Ga₅Ca (I4/mmm, no. 139); r²SCAN; interband ε_2 at 0.5 eV: 19; interband ε_2 at 0.75 eV: 21; interband ε_2 at 1 eV: 27; interband ε_2 at 1.25 eV: 37; interband ε_2 at 1.5 eV: 33; interband ε_2 at 2 eV: 28
iodine in gold at 900 K; r²SCAN; free energy of solute segregation to grain boundaries: -0.608 eV; strongest segregation energy: -0.981 eV; solute-induced volume change ΔV per solute atom: 14.372 Å3
Ag₅Pd₆Mg (Cmmm, no. 65); r²SCAN; principal EFG component V_zz at the Mg site: -0.39 ×10²¹ V/m²; asymmetry parameter of the electric field gradient at Mg: 0.49; magnitude of the Mg quadrupole coupling constant: 1.88 MHz; Mg NQR frequency ν_NQR (highest line): 0.542 MHz
TaNaO₂ (P6₃/mmc, no. 194); r²SCAN; volume per atom: 11 Å3/atom
YN (100) [Fm3̄m] covered by Ta₂Te₃ (201̄) [C2/m]; r²SCAN+rVV10; minimum distance across the interface d_min: 3.16 Å; interfacial dipole: 1.19 eV
γ-triphosphorus pentanitride(101) slab; r²SCAN (remark: may be polar); surface energy σ: 1.7 J/m2
SnNiPt₅Si₂ (I4̄m2, no. 119); r²SCAN; volume per atom: 16 Å3/atom
Sn2CdBr6 (P-31m), on the lattice of Pb2CdBr6; HSE; calculated bandgap: 3.0 eV
ZnPdPr (P6̄2m, no. 189); r²SCAN; absorption cross section per unit volume of a small sphere in water from 400 to 700 nm: 21 μm²/μm³; absorption cross section per unit volume of a small sphere in water from 700 to 1350 nm: 5.8 μm²/μm³
potassium manganese chloride (Pnma, no. 62); r²SCAN+U; magnetization M: 0.0 μ_B/atom
Ba3Mn2S7 (I4/mmm), at 300 K; r²SCAN; cutoff frequency for 50% of the phonon heat transport: 51 1/cm; cutoff frequency for 90% of the phonon heat transport: 192 1/cm
TlLiSe₂ (I4̄2d, no. 122); r²SCAN+rVV10; effective mass of electrons: 0.23 m₀
AlZnCu₂ (Pmm2, no. 25); r²SCAN; shear elastic modulus: 59.2 GPa; elastic modulus: 155 GPa; transverse contraction ratio: 0.31; theoretical density: 7.17 g/cm^3; bulk modulus B: 134 GPa; A_U: 0.89
Mg2ZrSnO6 (R3), electrons; r²SCAN with spin–orbit coupling; maximum S²σ/τ at room temperature for abs(S) ≥ 100 μV/K: 13 ×10¹⁰ W/(m K² s)
Ga₄RhCo₂ (I4/mmm, no. 139); r²SCAN; d ln M/d ln V: 2.66; bulk modulus B: 153 GPa
pyr-iron(III) fluoride; r²SCAN+U; principal EFG component V_zz at the Fe site: -1.19 ×10²¹ V/m²; asymmetry parameter of the electric field gradient at Fe: 0.10; principal EFG component V_zz at the F site: 11.2 ×10²¹ V/m²; asymmetry parameter of the electric field gradient at F: 0.22
eta2-AlCu; r²SCAN; intrinsic resistivity at 300 K: 5 uOhm cm; vs expt.: resistivity 11.4 μΩ cm
MnPt15 (Pm-3m); GGA-PBEsol; average DOS within approximately ±0.4 eV of the Fermi level: 1.020 states/eV per atom; spin polarization around the Fermi energy: 3.23 %; largest local spin magnetic moment μ_spin: 3.596 Bohr magnetons
ordered TiGe₀.₅Si₁.₅ (C222₁, no. 20); r²SCAN; thermal pressure coefficient along the a axis at room temperature: 4.1 MPa/K; ∂P_b/∂T at constant strain at room temperature: 4.1 MPa/K; ∂P_c/∂T at constant strain at room temperature: 4.7 MPa/K
BaLa2Sb2 (P4/mbm); r²SCAN+rVV10; Fermi-level density of states g(E_F) in the presence of SOC: 0.76 per eV per atom
FeTiO₄ (I4̄m2, no. 119), ruthenium incorporated on the iron sublattice (RuFe), 1 in every 5 substituted; r²SCAN+rVV10 (remark: doubtful); energy of substitution: 0.3 eV
ZrNaON (Pmmn, no. 59); r²SCAN+rVV10; volume per atom: 12 Å3/atom
IrZn₂MgO₆ (R3, no. 146); r²SCAN and HSE06; elastic tensor component C11: 285 GPa; elastic tensor component C12: 141 GPa; elastic tensor component C13: 113 GPa; elastic tensor component C33: 234 GPa; elastic tensor component C44: 69.1 GPa; elastic tensor component C14: 3.6 GPa
alpha-Rb2Te (Pnma), at 300 K; r²SCAN+rVV10; lattice thermal conductivity along the a axis: 0.45 W m⁻¹ K⁻¹; phonon thermal conductivity along b: 0.41 W m⁻¹ K⁻¹; κ_ph ∥ c: 0.50 W m⁻¹ K⁻¹
Ba₃O₂S (P3̄m1, no. 164); GGA-PBEsol; formation enthalpy: -2.4 eV per atom
Ge/Ge₀.₈₄₃₇₅Si₀.₁₅₆₂₅ interface, pseudomorphic on Si(001); HSE06 with spin–orbit coupling; E_c(Ge0.84375Si0.15625) - E_c(Ge): -0.079 eV; E_v(Ge) - E_v(Ge0.84375Si0.15625): 0.176 eV; calculated bandgap of Ge: 0.455 eV; calculated bandgap of Ge0.84375Si0.15625: 0.552 eV
Ga₉Ir₂Y₃ (Immm, no. 71); r²SCAN; NN Ga–Ga separation: 2.54 Å; shortest Ir–Ga bond length: 2.59 Å; shortest Y–Ir bond length: 3.01 Å; shortest Y–Ga bond length: 3.04 Å
HfNa₂Si₂O₇ (P1̄, no. 2); r²SCAN; valence-band hole effective mass at an angle of 20° to the reciprocal axis c*: 2.3 m₀; hole eff. mass (10° from a): 3.1 m₀; hole effective mass at 18° from the b axis: 15 m₀
RuLaBa₂O₆ (R3̄, no. 148); r²SCAN+rVV10 (remark: not the ground state); largest local spin magnetic moment μ_spin: 1.803 Bohr magnetons; vs expt.: RuLaBa2O6 (P-1): ordered moment 1.96 μB (powder, for Ru, neutron diffraction)
La₄Te₂S₃ (Cmce, no. 64); r²SCAN+rVV10; solar absorptance of an opaque sample: 68 %; T_lum (film thickness 10 nm): 71 %; spectral width of the hyperbolic regime: 0.00 eV; mean interband ε″ (800–2500 nm): 15
AgCuCdSnSe4 (I-4), Li on Cd's site, in the growth that favours it most; r²SCAN+rVV10 with HSE06 band edges; ΔH_f (E_F = E_VBM + E_g/2): 0.31 eV
TiZrAs (I4/mmm, no. 139), P = 15 GPa; PBEsol+SOC; average DOS within approximately ±0.2 eV of the Fermi level: 0.520 states/eV per atom